rhombohedral Sb2Te3: calculated and measured properties

### Density
| source | value | notes |
|---|---|---|
| PBE | 6.04 g/cm³ | calculated |
| vdW-DF3-opt2 | 6.39 g/cm³ | calculated |
| r2SCAN+D3(BJ) | 6.355 g/cm³ | calculated |
| r2SCAN+D4 | 6.28 g/cm³ | calculated |
| HSE06+D3 | 6.478 g/cm³ | calculated |
| r2SCAN+rVV10 | 6.33 g/cm³ | calculated |
| r2SCAN+D3 | 6.35 g/cm³ | calculated |
| vdW-DF-cx | 6.53 g/cm³ | calculated |
| optB88-vdW | 6.11 g/cm³ | calculated |
| r2SCAN | 6.08 g/cm³ | calculated |
| optB86b-vdW | 6.38 g/cm³ | calculated |
| r2SCAN+U+rVV10 | 6.33 g/cm³ | calculated |
| rev-vdW-DF2 | 6.35 g/cm³ | calculated |
| measured | 6.505 g/cm³ | trigonal |
| measured | 6.52 g/cm³ | - |
| measured | 6.5 g/cm³ | rhombohedral |

### Lattice constant c
| source | value | notes |
|---|---|---|
| PBE | 31.76 Å | calculated |
| HSE06+D3 | 30.62 Å | calculated |
| SCAN | 31.83 Å | calculated |
| HSE06 | 32.39 Å | calculated |
| LDA | 29.53 Å | calculated |
| PBEsol | 29.87 Å | calculated |
| PBE0 | 32.46 Å | calculated |
| r2SCAN+D3 | 30.97 Å | calculated |
| AM05 | 32.04 Å | calculated |
| MS2 | 31.46 Å | calculated |
| HSEsol | 30.53 Å | calculated |
| OFR2 | 31.37 Å | calculated |
| r2SCAN | 32.36 Å | calculated |
| r2SCAN+D3(BJ) | 30.92 Å | calculated |
| measured | 30.424 Å | - |
| measured | 30.48 Å | hexagonal |
| measured | 30.3 Å | tetradymite, 298 K |

### Lattice constant a
| source | value | notes |
|---|---|---|
| r2SCAN0 | 4.263 Å | calculated |
| HSEsol | 4.244 Å | calculated |
| r2SCANh | 4.284 Å | calculated |
| AM05 | 4.265 Å | calculated |
| HSE06 | 4.27 Å | calculated |
| OFR2 | 4.264 Å | calculated |
| r2SCAN | 4.305 Å | calculated |
| vdW-DF3-opt2 | 4.315 Å | calculated |
| LDA | 4.245 Å | calculated |
| PBEsol | 4.269 Å | calculated |
| PBE0 | 4.268 Å | calculated |
| optB88-vdW | 4.347 Å | calculated |
| SCAN | 4.295 Å | calculated |
| PBE | 4.328 Å | calculated |
| measured | 4.26 Å | rhombohedral tetradymite type |
| measured | 4.25 Å | - |
| measured | 4.264 Å | - |

### Shear modulus
| source | value | notes |
|---|---|---|
| vdW-DF3-opt2 | 22.8 GPa | calculated |
| r2SCAN+rVV10 | 20 GPa | calculated |
| OFR2 | 14.9 GPa | calculated |
| PBEsol | 24.5 GPa | calculated |
| r2SCAN | 15 GPa | calculated |
| rVV10 | 20.3 GPa | calculated |
| PBE | 12.2 GPa | calculated |
| LDA | 27.7 GPa | calculated |
| r2SCANh | 12.9 GPa | calculated |
| r2SCAN+D3 | 20.2 GPa | calculated |
| rev-vdW-DF2 | 22 GPa | calculated |
| PBE0 | 10.3 GPa | calculated |
| SCAN | 11.5 GPa | calculated |
| MS2 | 10.9 GPa | calculated |
| measured | 18 GPa | polycrystal, 300 K, resonant ultrasound |

### Grüneisen parameter at 300 K
| source | value | notes |
|---|---|---|
| r2SCAN+rVV10 | 1.04 | calculated |
| r2SCAN+rVV10, quasi-harmonic to first order | 1.03 | calculated |
| measured | 2.3 | 270 K |
| measured | 1.7 | polycrystal, 295 K, thermodynamic |

### Transverse speed of sound
| source | value | notes |
|---|---|---|
| PBEsol | 1.92 km/s | calculated |
| optB86b-vdW | 1.86 km/s | calculated |
| r2SCAN | 1.42 km/s | calculated |
| r2SCAN+rVV10 | 1.79 km/s | calculated |
| r2SCAN+D4 | 1.73 km/s | calculated |
| rVV10 | 1.83 km/s | calculated |
| vdW-DF2 | 1.52 km/s | calculated |
| vdW-DF-cx | 1.93 km/s | calculated |
| PBE+D3 | 1.96 km/s | calculated |
| r2SCAN+D3 | 1.78 km/s | calculated |
| vdW-DF3-opt2 | 1.89 km/s | calculated |
| LDA | 2.02 km/s | calculated |
| PBE | 1.42 km/s | calculated |
| rev-vdW-DF2 | 1.86 km/s | calculated |
| measured | 1.75 km/s | polycrystal, 300 K, resonant ultrasound |

### Static dielectric constant
| source | value | notes |
|---|---|---|
| r2SCAN+D3 | 157 | calculated |
| HSEsol | 186 | calculated |
| HSE06 | 145 | calculated |
| r2SCAN+D4 | 154 | calculated |
| r2SCAN | 145 | calculated |
| measured | 36.5 | along c |

### Mean speed of sound
| source | value | notes |
|---|---|---|
| r2SCAN+rVV10 | 1.98 km/s | calculated |
| measured | 1.85 km/s | powder, 20 K, Debye average from the Debye level in nuclear inelastic scattering |

### Heat capacity at 300 K
| source | value | notes |
|---|---|---|
| r2SCAN+rVV10 | 124.5 J/(K mol Sb2Te3) | calculated |
| r2SCAN+rVV10, quasi-harmonic to first order, at constant pressure, with the electrons' part, if any | 124.5 J/(K mol Sb2Te3) | calculated |
| measured | 128.8 J/(mol K) | heat capacity, 298 K |
| measured | 120 J/(mol K) | heat capacity, single crystal, 300 K, relaxation calorimetry |
| measured | 128.7 J/(mol K) | heat capacity, 298.15 K |
| measured | 30.767 cal/(mol K) | heat capacity, 298 K |

### Band gap
| source | value | notes |
|---|---|---|
| PBE | 0.26 eV | calculated |
| r2SCAN with spin-orbit coupling, on the r2SCAN+rVV10 structure | 0.09 eV | calculated |
| mBJ, on the r2SCAN+rVV10 structure | 0.37 eV | calculated |
| QSGW | 0.50 eV | calculated |
| PBE+D3 | 0.00 eV | calculated |
| r2SCAN0+SOC | 0.51 eV | calculated |
| OFR2 | 0.34 eV | calculated |
| PBEsol | 0.00 eV | calculated |
| PBE0 | 1.24 eV | calculated |
| GW (G0W0 from HSE06) | 0.40 eV | calculated |
| HSE06 | 0.44 eV | calculated |
| LDA | 0.00 eV | calculated |
| r2SCAN | 0.50 eV | calculated |
| mTASK, on the r2SCAN+rVV10 structure | 0.46 eV | calculated |
| measured | 0.3 eV | rhombohedral |
| measured | 0.28 eV | - |
| measured | 0.24 eV | rhombohedral tetradymite-type, 300 K, tunnelling spectroscopy |
| measured | 0.26 eV | rhombohedral tetradymite-type, 4.2 K, tunnelling spectroscopy |